Calculated properties

When Y2Ru2GeSi (P4mm) (at 4 GPa) is calculated with PBEsol+DMFT, the Sommerfeld constant is 9.594 mJ/(mol K²).
We ran r2SCAN meta-GGA on Cu4FeGe2S7 (C2) and found that its heat capacity Cv at 50 K is 87 J/(mol K), its heat capacity Cv at 100 K is 182 J/(mol K), its heat capacity Cv at 200 K is 281 J/(mol K), its heat capacity Cv at 298 K is 315 J/(mol K), its heat capacity Cv at 600 K is 340 J/(mol K) and its heat capacity Cv at 1000 K is 346 J/(mol K).
We ran r²SCAN+U on ZnNi4O6 (Cmcm) and found that its E above hull is 92 meV per atom, its DOS at EF is 0.23 per eV per atom, its bare Sommerfeld coefficient is 5.8 mJ/(mol K²) and its density is 6.45 g cm⁻³.
In the lab, HfGeTe (P4/nmm) shows a density of 9.88 g/cm³ (tetragonal, X-ray density). We ran r²SCAN+rVV10 on HfGeTe (P4/nmm) and found that its E above hull is 0.0 meV per atom, its crystal binding energy relative to isolated atoms is 5.20 eV atom⁻¹, its DOS at EF is 0.19 per eV per atom, its bare Sommerfeld coefficient is 1.35 mJ/(mol K²), its density is 9.17 g cm⁻³ and its E_form (SOC) is -0.778 eV atom⁻¹.
We ran PBEsol+DMFT on NbRh2Al3 (P4/mmm) and found that its Sommerfeld constant is 6.540 mJ/(mol K²).
We ran r²SCAN, harmonic on LaGa2 (P6/mmm) and found that its upper bound over lower bound of the lowest forbidden phonon frequency range (DFT-r2SCAN, 1 if there is none) is 1, its E_ZPE (r2SCAN) is 23.8 meV per atom and its vibrational entropy S_vib at 298 K (r2SCAN) is 120.0 J/(mol K).
When Ni3RhTe8 (C2/m) is calculated with r²SCAN+rVV10, the E above hull is 2 meV per atom, the crystal binding energy relative to isolated atoms is 3.68 eV atom⁻¹, the DOS at EF is 0.42 per eV per atom, the bare Sommerfeld coefficient is 12.0 mJ/(mol K²), the density is 7.79 g cm⁻³ and the E_form (SOC) is -0.300 eV atom⁻¹.
When YbRh6As4 (P-6m2) is calculated with r2SCAN meta-GGA, the E above hull is 0.0 meV per atom, the crystal binding energy relative to isolated atoms is 4.93 eV atom⁻¹, the DOS at EF is 0.74 per eV per atom, the bare Sommerfeld coefficient is 19.2 mJ/(mol K²), the density is 10.63 g cm⁻³ and the E_form (SOC) is -0.730 eV atom⁻¹.
When Ca2Ir4Ge3Si (P-4m2) is calculated with r2SCAN meta-GGA, the E above hull is 61 meV per atom, the crystal binding energy relative to isolated atoms is 5.65 eV atom⁻¹, the DOS at EF is 0.40 per eV per atom, the bare Sommerfeld coefficient is 9.3 mJ/(mol K²), the density is 10.28 g cm⁻³ and the E_form (SOC) is -0.734 eV atom⁻¹.
We ran r2SCAN meta-GGA on Fe7Sn8 (P2/m) and found that its E above hull is 129 meV per atom, its crystal binding energy relative to isolated atoms is 3.79 eV atom⁻¹, its DOS at EF is 0.42 per eV per atom, its bare Sommerfeld coefficient is 15.0 mJ/(mol K²), its density is 8.05 g cm⁻³ and its E_form (SOC) is 0.131 eV atom⁻¹.
When ScGeSi (Cmcm) is calculated with r²SCAN, harmonic, at constant volume, the r²SCAN-calculated harmonic lattice heat capacity Cv at 298 K is 67.8 J/(mol K).
In experiments on Pu3Ga (Pm-3m), the density is 14.29 g/cm³ (β (high temperature), partially ordered AuCu3 type, X-ray) and the formation enthalpy is -158.2 kJ/mol (solution calorimetry). When Pu3Ga (Pm-3m) is calculated with r2SCAN meta-GGA, the E above hull is 0.0 meV per atom, the crystal binding energy relative to isolated atoms is 3.56 eV atom⁻¹, the DOS at EF is 0.62 per eV per atom, the bare Sommerfeld coefficient is 5.84 mJ/(mol K²), the density is 13.56 g cm⁻³ and the E_form (SOC) is -0.358 eV atom⁻¹.
When Ba3Ta2MoO9 (P-3m1) is calculated with r²SCAN+U, the E above hull is 54 meV per atom, the DOS at EF is 0.12 per eV per atom, the bare Sommerfeld coefficient is 4.3 mJ/(mol K²), the density is 8.09 g cm⁻³ and the E_form (SOC) is -3.143 eV atom⁻¹.
When MnCoSi2 (P21) is calculated with PBEsol+DMFT, the Sommerfeld constant is 8.252 mJ/(mol K²).
We ran r2SCAN meta-GGA on Y2Pt2Ga3 (C2/m) and found that its E above hull is 93 meV per atom, its crystal binding energy relative to isolated atoms is 5.02 eV atom⁻¹, its DOS at EF is 0.56 per eV per atom, its bare Sommerfeld coefficient is 9.24 mJ/(mol K²), its density is 9.72 g cm⁻³ and its E_form (SOC) is -0.992 eV atom⁻¹.
We ran r²SCAN+rVV10 on CsCdBr3 (P63/mmc) and found that its heat capacity Cv at 50 K is 79.0 J/(mol K), its heat capacity Cv at 100 K is 108.0 J/(mol K), its heat capacity Cv at 200 K is 120.0 J/(mol K), its heat capacity Cv at 298 K is 122.5 J/(mol K), its heat capacity Cv at 600 K is 124.0 J/(mol K) and its heat capacity Cv at 1000 K is 124.5 J/(mol K).
When alpha-Mg2C3 is calculated with r2SCAN meta-GGA, the heat capacity Cv at 50 K is 6.0 J/(mol K), the heat capacity Cv at 100 K is 26.5 J/(mol K), the heat capacity Cv at 200 K is 63.5 J/(mol K), the heat capacity Cv at 298 K is 83.0 J/(mol K), the heat capacity Cv at 600 K is 107.0 J/(mol K) and the heat capacity Cv at 1000 K is 116.5 J/(mol K).
We ran r2SCAN meta-GGA on Cu4SnP10 (R3m) and found that its volume V at room temperature is 18.31 A^3/atom, its density at room temperature is 4.13 g cm⁻³, its static-lattice bulk modulus is 66 GPa, its bulk modulus of elasticity at 0 K is 65 GPa, its bulk modulus of elasticity at room temperature is 64 GPa and its isobaric heat capacity at room temperature is 321 J/(mol K).
When MgSi5 (P31m) is calculated with PET-MAD, harmonic, at constant volume, on a structure that the potential relaxed and DFT didn't, the constant-volume heat capacity CV at 298 K (MLIP, harmonic approximation) is 123.6 J/(mol K).
When Ti3NiC (Cmcm) is calculated with PBEsol+DMFT at 600 K with a fixed double counting, the share of the density of states projected onto magnetic ions at the poorer gap edge in dynamical mean-field theory (0 if there is no gap or a wide band sets it) is 0.00 % and the electronic heat capacity coefficient by DMFT is 10.80 mJ/(mol K²).
We ran r2SCAN meta-GGA on TaVRhIr (I-4m2) and found that its E above hull is 44 meV per atom, its crystal binding energy relative to isolated atoms is 6.88 eV atom⁻¹, its DOS at EF is 0.58 per eV per atom, its bare Sommerfeld coefficient is 5.52 mJ/(mol K²), its density is 14.74 g cm⁻³ and its E_form (SOC) is -0.585 eV atom⁻¹.
We ran r2SCAN meta-GGA on KCuNpS3 (Cmcm) and found that its heat capacity Cv at 50 K is 45.6 J/(mol K), its heat capacity Cv at 100 K is 91.8 J/(mol K), its heat capacity Cv at 200 K is 129.0 J/(mol K), its heat capacity Cv at 298 K is 139.8 J/(mol K), its heat capacity Cv at 600 K is 147.0 J/(mol K) and its heat capacity Cv at 1000 K is 148.8 J/(mol K).
When Ni4Sn3Sb9 (Cm) is calculated with r2SCAN meta-GGA, the E above hull is 18 meV per atom, the crystal binding energy relative to isolated atoms is 3.33 eV atom⁻¹, the DOS at EF is 0.31 per eV per atom, the bare Sommerfeld coefficient is 11.5 mJ/(mol K²), the density is 7.32 g cm⁻³ and the E_form (SOC) is -0.125 eV atom⁻¹.
We ran PBEsol+DMFT on Mg2CoSn (P63/mmc) and found that its Sommerfeld constant is 7.412 mJ/(mol K²).
When the (101) surface of Co5Ga4Al (P4/mmm) (5.6 Å film) is calculated with PBEsol+DMFT, the Sommerfeld constant is 56.11 mJ/(mol K²).
In experiments on Sr2TiO4 (I4/mmm), the heat capacity is 144 J/(mol K) (298 K). When Sr2TiO4 (P21/c) is calculated with r2SCAN meta-GGA, the heat capacity Cv at 50 K is 30.1 J/(mol K), the heat capacity Cv at 100 K is 74.2 J/(mol K), the heat capacity Cv at 200 K is 119.0 J/(mol K), the heat capacity Cv at 298 K is 140.7 J/(mol K), the heat capacity Cv at 600 K is 163.8 J/(mol K) and the heat capacity Cv at 1000 K is 170.1 J/(mol K).
When La2CoAlO6 (R-3) is calculated with r²SCAN+U, the S_vib at 50 K is 10 J/(mol K), the S_vib at 100 K is 43 J/(mol K), the S_vib at 200 K is 120 J/(mol K), the S_vib at 298 K is 188 J/(mol K), the S_vib at 600 K is 338 J/(mol K) and the S_vib at 1000 K is 459 J/(mol K).
When Sr3AgBiO6 (R-3c) is calculated with r2SCAN meta-GGA, the S_vib at 50 K is 35 J/(mol K), the S_vib at 100 K is 104 J/(mol K), the S_vib at 200 K is 223 J/(mol K), the S_vib at 298 K is 312 J/(mol K), the S_vib at 600 K is 490 J/(mol K) and the S_vib at 1000 K is 626 J/(mol K).
When LiAg2Cl6 (P21/c) is calculated with r²SCAN+rVV10, the E above hull is 46 meV per atom, the crystal binding energy relative to isolated atoms is 2.59 eV atom⁻¹, the DOS at EF is 0.49 per eV per atom, the bare Sommerfeld coefficient is 10.35 mJ/(mol K²) and the density is 3.59 g cm⁻³.
We ran r2SCAN meta-GGA on AgZnAsS3 (Cc) and found that its heat capacity Cv at 50 K is 48.6 J/(mol K), its heat capacity Cv at 100 K is 88.2 J/(mol K), its heat capacity Cv at 200 K is 126.0 J/(mol K), its heat capacity Cv at 298 K is 137.4 J/(mol K), its heat capacity Cv at 600 K is 146.4 J/(mol K) and its heat capacity Cv at 1000 K is 148.2 J/(mol K).
We ran r2SCAN meta-GGA on MgSc2O4 (Fd-3m) and found that its heat capacity Cv at 50 K is 7.7 J/(mol K), its heat capacity Cv at 100 K is 37.1 J/(mol K), its heat capacity Cv at 200 K is 98.7 J/(mol K), its heat capacity Cv at 298 K is 131.6 J/(mol K), its heat capacity Cv at 600 K is 161.7 J/(mol K) and its heat capacity Cv at 1000 K is 170.1 J/(mol K).
We ran PBEsol+DMFT on 1T-TiTe2 (+0.5% uniaxial strain along [1-100]) and found that its Sommerfeld constant is 3.747 mJ/(mol K²).